Formula & Space group & System & Functional & Computed bandgap [eV] & experimental value \\
\hline
α-eucryptite (LiAlSiO4) & R3 & - & HSE06 & 7.03 & - \\
Ag1 Bi3 O6 & P2/m & - & HSE06 & 1.52 & - \\
Cr3 Na3 O8 Ti1 & R-3m & - & HSE06 & 4.04 & - \\
Ge1 Mn1 Rh1 Ti1 & F-43m & - & HSE06 & 1.03 & - \\
Ta3Se7 & Pmmn & no spin & r²SCAN+rVV10 & 0.00 & - \\
C4H14Br4N2Pb & P-1 & - & r²SCAN+rVV10 & 2.88 & - \\
Cs2 I4 Pt1 & I4/mmm & - & HSE06 & 2.48 & - \\
Hf3CN2 & I4/mmm & - & vdW-DF-C09 & 0.00 & - \\
Ge1 Li2 Pb1 S4 & I-42m & using the r²SCAN-relaxed structure & HSE06 & 3.07 & optical gap = 2.41 eV (reported as an indirect gap, at an unstated temperature) \\
MgZr2N & C2/m & - & PBEsol & 0.00 & - \\
Al2 Ga1 In3 Sb6 & P-4m2 & - & TM & 0.45 & - \\
D022 VPt3 & I4/mmm & uniaxial ε_[110] = +1.5%, ε⊥ = 0 & r2SCAN & 0.00 & - \\
Ge3 S8 Sr2 & C2/m & - & LDA & 0.38 & - \\
O6 Sr2 Ti1 Zr1 & Fm-3m & - & r²SCAN+rVV10 & 2.92 & - \\
Mg3Pd3P4 & P-43m & on the lattice of Mg3Cu3P4 & r2SCAN & 0.00 & - \\
Hf3 S5 Te3 Zr1 & P3m1 & +1.6% (0001) biaxial strain & HSE06+D3(BJ) & 0.26 & - \\